{"formula": "BaPbBr2F2", "sg": "P4mm, No. 99", "xc": "r2SCAN+rVV10", "ρ_calc [g cm⁻³]": 6.43, "E_compound − E_competing phases [meV/atom]": 15, "cohesive energy (E_coh) [eV/atom]": 4.34}
{"formula": "LiLuMo2O8", "sg": "I-4, No. 82", "xc": "DFT (r2SCAN)", "net magnetic moment μ [μ_B/atom]": 0.0}
{"formula": "Cs2BaO2", "sg": "Pbcn, No. 60", "xc": "r2SCAN+rVV10 with independent particles and HSE06's gap", "high-frequency dielectric constant ε∞ in the independent-particle approximation": 3.64, "Abbe number Vd": 20.0, "polarization-dependent absorption edge shift [eV]": 0.18, "theoretical maximum solar cell efficiency for a film 500 nm thick [%]": 0.3, "abs. coeff. (589 nm) [per μm]": 0.00}
{"formula": "layered LiRhO2", "observed": "a = 3.018, c = 14.2 Å (powder)", "xc": "DFT-PBEsol", "cell length a [Å]": 3.050, "c-axis lattice parameter [Å]": 13.91, "ρ_calc [g cm⁻³]": 6.304, "mean distance to the closest neighbouring atom [Å]": 2.082, "shortest O–neighbor distance in the first coordination shell [Å]": 2.053, "first-shell O bond distance (max.) [Å]": 2.167}
{"formula": "CaZn2N2", "sg": "P-3m1, No. 164", "xc": "DFT (LDA)", "V/N [Å^3/atom]": 12}
{"formula": "rock-salt CoO", "sg": "Fm-3m", "observed": "density 6.44 g/cm³ (single crystal, 298 K)", "xc": "HSE06+D3", "theoretical minimum direct band gap [eV]": 4.17, "ρ_calc [g cm⁻³]": 6.46}
{"formula": "Na2CaTiS4", "sg": "P2, No. 3", "xc": "DFT (r2SCAN)", "V/N [Å^3/atom]": 21}
{"formula": "ScInN2", "sg": "P4/mmm", "case": "(110) surface, 11.4 Å film", "xc": "DFT-PBE", "remark": "doubtful: the gap is so narrow that the bands may be crossed or inverted", "theoretical bandgap energy [eV]": 0.1}